MoIrPt8 in P4/m was studied in MACE-MPA-0 (machine-learned potential), where its ΔHf equals -0.13 eV/atom.
Within r2SCAN, Zr2GeO2 in P-1 is found to have a ΔHf of -2.52 eV/atom.
Within r²SCAN+rVV10, CsI4 in P2_1/c is found to have a ΔHf of -0.77 eV/atom.
Na2Zr(OH)6 in P-3 was studied in r²SCAN+rVV10, where its ΔHf equals -1.79 eV/atom.
Within PET-OMat-S (machine-learned potential), SiP (silicon phosphide) in R3m (remark: doubtful: it includes the strain energy of another functional's geometry) is found to have a ΔHf of -0.15 eV/atom. In experiments on SiP (Cmc21), the formation enthalpy is -62 kJ/mol (298 K, relative to white phosphorus).
Within r2SCAN, ReTeSe in F-43m is found to have a ΔHf of -0.31 eV/atom.
Gd2Nb2O7 in Fd-3m was studied in r2SCAN, where its ΔHf equals -3.25 eV/atom.
monoclinic diboron trisulfide was studied in r²SCAN+rVV10, where its ΔHf equals -0.48 eV/atom. When it is measured, the formation enthalpy is -60.3 kcal/mol, or -0.523 eV/atom (298.15 K, crystalline).
Within BLYP, AlB2-type magnesium diboride is found to have a ΔHf of -0.22 eV/atom. When it is measured, the formation enthalpy is -51.5 kJ/mol (calorimetry).
Within MS2, Al5As3Sb2 in Cm (remark: doubtful: it includes the strain energy of another functional's geometry) is found to have a ΔHf of -0.42 eV/atom.
Ge3SiO8 in Cmmm was studied in HSE06, where its ΔHf equals -1.94 eV/atom.
Within r2SCAN, Ni2CuZn5 in I4/mmm is found to have a ΔHf of -0.16 eV/atom.
Within r2SCAN, elpasolite-type Cs2KAgF6 is found to have a ΔHf of -2.37 eV/atom.
Within AM05, SnCSi in P-3m1 is found to have a ΔHf of 0.46 eV/atom.
cubic titanium(IV) sulfide was studied in LDA, where its ΔHf equals -1.45 eV/atom. When TiS2 (hexagonal, P-3m1) is measured, the formation enthalpy is -407.1 kJ/mol, or -1.406 eV/atom (298 K).
Ga3AlSb4 in Cm was studied in PBEsol, where its ΔHf equals -0.11 eV/atom.
MgZr2 in R-3m was studied in PET-MAD-S 1.6 (machine-learned potential), where its ΔHf equals 0.04 eV/atom.
Within r2SCAN, LiSrAs in Pnma is found to have a ΔHf of -1.21 eV/atom.
A random alloy of ZrxY1−xN (x = 0.733) in Fm-3m was studied in r2SCAN, where its ΔHf equals -1.94 eV/atom.
V3CN2 in Ima2 was studied in r2SCAN, where its ΔHf equals -0.85 eV/atom.
Within r2SCAN, YRuGa5 in P4/mmm is found to have a ΔHf of -0.52 eV/atom.
Within r2SCAN, PuPd2Si2 in I4/mmm is found to have a ΔHf of -0.84 eV/atom.
LaY2InC in P4/mmm was studied in r2SCAN, where its ΔHf equals -0.57 eV/atom.
Sc5SnSi2 in I4/mcm was studied in r2SCAN, where its ΔHf equals -0.76 eV/atom.
Within HSEsol, YTa2O5N in Pna2_1 is found to have a ΔHf of -2.99 eV/atom.
Li2AgNbS4 in Pmn2_1 was studied in r2SCAN, where its ΔHf equals -1.08 eV/atom.
Within GAM, ScAgSSe in R3m is found to have a ΔHf of -0.89 eV/atom.
sylvanite (AgAuTe4) was studied in HSE06+D3, where its ΔHf equals -0.07 eV/atom.
BiSbSeTe2 in C2/m was studied in rVV10, where its ΔHf equals -0.24 eV/atom.
Within r2SCAN, Y4PS2 in C2/m is found to have a ΔHf of -1.78 eV/atom.
C7H7Br in P2_1 was studied in r²SCAN+rVV10, where its ΔHf equals -0.04 eV/atom.
Within SevenNet-l3i5 (machine-learned potential), Mg2CdZnTe4 in R3m is found to have a ΔHf of -0.67 eV/atom.